First-principles data

1. Ba2Cu3O4Br2 (I4/mmm, no. 139): GGA-PBE volume 21.4 Å^3/atom [measured: volume = 20.31 Å³/atom (diffraction)]
2. HfFeB3 (Cmcm, no. 63): r2SCAN meta-GGA volume 9.3 Å^3/atom
3. B2 NiAl (Pm-3m): EAM (force field) volume 13.3 Å^3/atom [measured: volume = 11.96 Å³/atom (diffraction)]
4. Cs2AgSnAs2Cl (I-4m2, no. 119): r2SCAN meta-GGA volume 31.5 Å^3/atom
5. wurtzite MgSe (P63mc), at 6 GPa: MS2 volume 23.7 Å^3/atom
6. rock-salt LaS: DFT-LDA volume 24.0 Å^3/atom [measured: volume = 25.08 Å³/atom (diffraction)]
7. Th2CTe (R-3m, no. 166): vdW-DF3-opt2 volume 24.5 Å^3/atom
8. Tc3Rh (Pmmn, no. 59): r2SCAN meta-GGA volume 14.0 Å^3/atom